Calculated properties

Calculations on O5 Si1 Sr1 V1 [C2/c] with r2SCAN+U yield an elastic tensor component C46 of 12.0 GPa.
With HSE06 with spin–orbit coupling, we obtain for electrons in Ca2 Ga2 Ge1 O7 [P2_1] a thermopower at 600 K for a doping level of 1e+18 cm⁻³ of -467 μV K⁻¹, a thermopower at 600 K for a doping level of 1e+19 cm⁻³ of -272 μV K⁻¹ and a thermopower at 600 K for a doping level of 1e+20 cm⁻³ of -106 μV K⁻¹.
With r2SCAN, we obtain for a (113) slab of Mg2 Pt9 W1 [P4/mmm] an electron work function of 5.1 eV.
With HSE06, we obtain for a (001) slab of B3 Ta1 Ti1 [Cmcm] (9.2 Å thick film) an electron work function of 4.3 eV.
With SevenNet-0 (machine-learned potential), we obtain for Fe1 Si2 Ti2 [Immm] a volume per atom of 14 A^3/atom.
With r2SCAN+U, we obtain for Sr2CrSbO6 [C2/m] a largest magnetic moment from the spin density integrated over an atomic sphere of 2.43 μ_B. In experiments on Sr2CrSbO6 (P-1), the ordered moment is 2.368 μB (for Cr, 2 K, neutron powder diffraction).
With vdW-DF2, we obtain for a neutral Se vacancy in YInSe2 [R-3m] (28-atom cell, from the pure elements) (remark: doubtful: it includes the strain energy of another functional's geometry) a ΔE_f of 3.9 eV.
Calculations on Cu3 Se4 Zr1 [Amm2] with r2SCAN yield a D(E_F) of 0.47 per eV per atom.
With r2SCAN, we obtain for Fe2PtCu [I4/mmm] a PDOS(E_F) of iron 3d orbitals per eV per atom of Fe of 0.68, a PDOS(E_F) of platinum 5d orbitals per eV per atom of Pt of 0.32 and a PDOS(E_F) of copper 3d orbitals per eV per atom of Cu of 0.15.
With r2SCAN, we obtain for Pd2 Sb1 Zr1 [P6_3/mmc] an average interband ε₂ between 800 and 2500 nm of 21.
Calculations on Sb_{Te} in scandium(III) telluride [Fddd] (Wyckoff site 32h, x = 0.12, y = 0.37, z = 0.54) with DD-RSH-CAM yield an acceptor ionization energy (-1/0) of 0.00 eV and a transition level ε(-1/0) measured down from the CBM of 0.68 eV.
Calculations on a (123) slab of Co5 Ga6 [Immm] with r2SCAN yield a specific surface energy of 1.5 J/m².